Simulation summary

| crystal | symmetry | system | functional | theoretical energy gap [eV] | measured |
|---|---|---|---|---|---|
| Al₅C₃N | P6₃mc, hexagonal | - | GW (G₀W₀@r2SCAN) | 1.98 | Al5C3N (alloy, P63/mmc): band gap 2.2 eV |
| CoRuF₅ (cobalt ruthenium fluoride) | C2/c, monoclinic | - | HSE06 | 2.64 | - |
| C₃H₉ClGe | P2₁/m, monoclinic | - | CAM-B3LYP | 9.75 | - |
| NbZr₂Ru₄Ge₂Si₂ | Immm, orthorhombic | - | r2SCAN-L | 0.00 | - |
| AgAl(SeO₄)₂ | P3̄, trigonal | - | HSE06 | 4.48 | - |
| Hf₂SnS₄TeSe | Cm, monoclinic | +3.38% [100]/[010] shear strain | BEEF-vdW | 0.00 | - |
| PtAl₃ intermetallic | Cmcm, orthorhombic | - | HSE06 | 0.00 | - |
| NaAg₃HfTe₄ (sodium silver hafnium telluride) | P4̄3m, cubic | +0.8% [001] uniaxial strain | HSE06 | 2.40 | - |
| Ca6InAl2 | Immm | - | r²SCAN | 0.00 | - |
| Hg₂GeSe₄ | I4̄, tetragonal | - | r2SCAN+rVV10 | 0.75 | band gap 1.17 eV (powder, UV-vis diffuse reflectance) |
| MgVSn intermetallic | P4/nmm, tetragonal | at 4 GPa | MS-PBEl | 0.00 | - |
| As₈Te₉ | R3̄m, rhombohedral | - | HSE06 | 0.00 | - |
| LaPd5As2 | Immm | - | r²SCAN | 0.00 | - |
| K₂HgPaI₆ (potassium mercury protactinium iodide) | R3, rhombohedral | - | HSE06 | 3.11 | - |
| ZnScInSe₃ (zinc scandium indium selenide) | P2₁/m, monoclinic | - | r2SCAN+rVV10 | 1.01 | - |
| Ga₃BNAs₃ | Cm, monoclinic | - | HSE06 | 0.00 | - |